First-principles data

compound; space group; system; functional; remark; calculated bandgap [eV]; lab value
Pb2MgF6; I4/mmm, No. 139; -; HSE06 hybrid DFT; -; 6.1; -
BaLa2PtO5; P4/mbm, No. 127; -; HSE06 hybrid DFT; -; 3.7; -
ordered GaSe0.25S0.75; P3m1, No. 156; ε_biax = +1.6% in the (0001) plane, all other strains zero; PBE+D3(BJ); -; 1.0; -
6H-SiC; -; -; r2SCAN meta-GGA; -; 2.4; band gap = 2.86 eV (α (mainly 6H), 298 K)
Cs2GeCl6; Fm-3m, No. 225; -; HSE06 hybrid DFT; -; 3.5; -
zinc-blende BN; -; under biaxial strain of -1% in the (111) plane; r2SCAN meta-GGA; -; 5.0; unstrained BN (zincblende, F-43m): band gap = 6.4 eV (300 K)
ordered Ga0.75Al0.25P; P3m1, No. 156; -; HSE06 hybrid DFT; -; 2.2; -
Al2BAs3; P3m1, No. 156; strained +1.2% in shear between [1-100] and [0001]; HSE06@PBE; -; 1.1; -
alpha-B; R-3m, No. 166; at p = 10 GPa; DFT (PBE); -; 1.2; B (β-B, R-3m) at ambient pressure: band gap = 1.5 eV
Na2PtH4; I4/mmm, No. 139; -; DD-r2SCANH with spin-orbit coupling; -; 4.3; -
LaAcAg2Sb4; Cm, No. 8; -; r2SCAN+rVV10; -; 0.0; -
InAl2As2Sb; I-4m2; on the lattice of GaAl2As2Sb; PBE0@PBE; -; 2.3; -
BaCu3O4; Cmmm, No. 65; -; HSE06 hybrid DFT; -; 2.7; -
BaGeP2; I-42d, No. 122; -; HSE06 hybrid DFT; -; 1.2; -
BaPtN; P42/mmc; -; r2SCAN meta-GGA; -; 0.0; -
HfTiSi2; -; (100) film, about 7 Å thick (on the ordered crystal's own axes), with Nb for the outermost Ti; HSE06 hybrid DFT; -; 0.0; -
Co2Nb4O13; C2/m, No. 12; -; r2SCAN+U; -; 2.0; -
TlCl; Fm-3m, No. 225; -; HSE06@PBE; -; 3.1; TlCl (cubic, Pm-3m): band gap = 3.2 eV
SnICl; P2_1/m, No. 11; -; G0W0 with spin-orbit coupling; -; 3.5; -
hexagonal diamond Si; P63/mmc; +1.5% uniaxial strain along [11-20]; GW (G0W0@PBE); -; 0.7; unstrained Si (4-layer polytype, P63/mmc): band gap = 1.2 eV (optical transmission)
Na2O; Fm-3m; -; WC; -; 2.0; -
C54 TiSi2(001); Fddd, No. 70; slab thickness = 12.7 Å; DFT (PBEsol); -; 0.0; bulk TiSi2 (face-centred orthorhombic, Fddd): band gap = 0 eV (a metal, no gap)
B3 BeTe; -; at p = 0.5 GPa; GW (G0W0@PBE); -; 2.8; BeTe (F-43m) at ambient pressure: band gap = 2.8 eV
CsBiHgSe3; Cmcm; -; HSE06 hybrid DFT; -; 1.7; -
RuSi4P4; C2, No. 5; -; HSE06 hybrid DFT; -; 1.6; RuSi4P4 (P1): band gap = 1.9 eV (powder, diffuse reflectance)
KZnI; P4/nmm; -; HSE06 hybrid DFT; -; 3.5; -
Cu3P; Pm-3m, No. 221; -; HSE06 hybrid DFT; -; 1.3; -
Li4Ca2MgSi2N6; C2/m; -; evGW0; -; 5.7; -
AlPS4; P-42c, No. 112; -; rev-vdW-DF2; -; 2.1; -
Bi5AsSe3Te3; P3m1, No. 156; under biaxial strain of +3% in the (0001) plane; DFT-LDA; doubtful: the gap is so narrow that the bands may be crossed or inverted; 0.1; -
KMoO3; Pm-3m, No. 221; -; DFT (PBE); -; 0.0; -
K3GaBr4; Pm-3m, No. 221; -; r2SCAN+rVV10; -; 2.8; -